{"formula": "SrGeO3 (Pm-3m, 298 K): Enthalpy of the pressure-induced transition of SrGeO3 from the walstromite form to the cubic perovskite, H(perovskite) minus H(walstromite) per mole of SrGeO3 at 298 K and ambient pressure (positive means the perovskite lies higher; uncertainty 5.8 kJ/mol)", "source": "lab-measured", "value [kJ/mol]": 48.9}